Computed values

compound  symmetry  system  experiment  theory  electronic specific heat coefficient C_el/T [mJ/(mol K²)]
Al2GaCo3  No. 123  -  -  PBEsol+DMFT  8.004
RuTiBa2O6  No. 123  ordering with P4/mmm symmetry, 67% of pairs unlike  -  PBEsol+DMFT  35.16
MoGeSi  No. 43  -  -  PBEsol+DMFT  1.464
Ta2W3Mo2  R-3m  -  -  PBEsol+DMFT  6.776
NbZrCN  No. 123  -  -  PBEsol+DMFT  3.888
NiPdYBaO5  No. 99  under 2.5 GPa  -  PBEsol+DMFT  15.804
AgNi5  No. 123  -  -  PBEsol+DMFT  128.88
RhIr2V  No. 123  -  -  PBEsol+DMFT  5.164
Sn3NiRh2La3(10-10) surface  No. 189  slab thickness = 12.9 Å  -  PBEsol+DMFT  13.761
Ir6CrMo  No. 123  -1.5% uniaxial deformation along [100]  -  PBEsol+DMFT  42.504
Co3CaSr2Si6  No. 12  -  -  PBEsol+DMFT  29.60
RhNa3O4  No. 139  -  -  PBEsol+DMFT  21.224
La3RuPb  Pm-3m  -  -  PBEsol+DMFT  7.925
Cu4Ni3Co  No. 35  -  -  PBEsol+DMFT  95.12
SnNi3  I4/mmm  -  SnNi3 (P63/mmc): Sommerfeld coefficient = 9 mJ/(mol K²) (from the heat capacity, on a polycrystal)  PBEsol+DMFT  11.044
MoIr2Co  Cmcm  -  -  PBEsol+DMFT  11.788